At the hybrid DFT (HSE06) level, F_i–La_Zr in baddeleyite (ZrO2) (remark: F_i can rearrange into a lower defect) shows a binding energy (> 0 is attractive) for EF at midgap of 0.49 eV and a binding energy (> 0 is attractive) for EF at the CBM of 0.49 eV.
According to SevenNet-l3i5+D3(BJ) (machine-learned potential), MgZnHfO4 (Cm) has an atomic volume of 13 Å³/atom.
At the a dielectric-dependent hybrid+SOC level, PbHf0.25Sn0.75O3/strontium hafnate (substrate: PbHf0.25Sn0.75O3(001)) (remark: this method failed a lab check: barrier for electrons) shows a CBO (SrHfO3 relative to PbHf0.25Sn0.75O3) of 1.63 eV.
As measured, MnO (Fm-3m) has a volume of 10.99 Å³/atom (diffraction). According to PET-OMATPES (a learned potential that was trained on r2SCAN), at its own relaxed structure and not DFT's, B1 MnO has an atomic volume of 11 Å³/atom.
At the DFT (r2SCAN) level, Si31C33 (P-43m) shows a bulk modulus of 230 GPa.
At the DFT (r2SCAN) level, LaFe4Al (Cmmm) shows a mean net atomic charge of La from Bader analysis of 1.35 e, a mean net atomic charge of Fe from Bader analysis of -0.48 e and a mean net atomic charge of Al from Bader analysis of 0.57 e.
According to r2SCAN+rVV10, ordered Mg0.5Hg0.5S (Pna21) has a bulk modulus of 61 GPa.
According to DFT (r2SCAN), the (100) surface of LiGe (I41/a) (ending in Li over Ge, Li and Ge) has a γ_surf of 0.5 J/m².
According to DD-r2SCANH with spin-orbit coupling, CaNb2O6 (Pbcn) (r2SCAN-optimized structure) has a computed Eg (direct) of 6.31 eV.
At the hybrid DFT (HSE06) level, Sb2O2Se (I4/mmm) shows a lowest Γ-point phonon frequency excluding acoustic modes (imaginary reported as negative) of -110.1 1/cm.
At the PBEsol+SOC level, HfNiCuSi2 (I-4m2) shows a λ of 0.19, a percentage of the electron-phonon coupling constant λ from the three lowest branches of 35 %, a superconducting critical temperature Tc of 0.00 K, a superconducting critical temperature Tc (anisotropic calculation) of 0.00 K, a phonon-enhanced Sommerfeld coefficient of 3.7 mJ/(K² mol of formula units) and a sum of the spin-up and spin-down DOS at the Fermi energy of 0.27 per eV per atom.
At the DFT (r2SCAN) level, Sc4Rh2PtSn (R-3m) shows a hyperbolic window width of 0.00 eV and an average interband ε₂ between 800 and 2500 nm of 34.
At the DFT (r2SCAN) level, DyCuSn2 (P4/nmm) shows an atomic volume of 22 Å³/atom.
At the optB86b-vdW level, Hg substituting for Al (site 3 of 4) in GaAl2N2As (P3m1) (1 in 16) (remark: doubtful: it includes the strain energy of another functional's geometry) shows a substitutional energy of 3.4 eV.
At the DFT-PBEsol level, Na4AuIBrCl (P2/m) (uniaxially strained by +0.8% along [001]) (remark: without LO-TO splitting) shows a maximum zone-center phonon frequency (no LO-TO splitting) of 195 1/cm.
According to DFT (r2SCAN), a configurationally random alloy of Y5IrRhIn4 (Pbam) has an E_f of -0.8 eV/atom.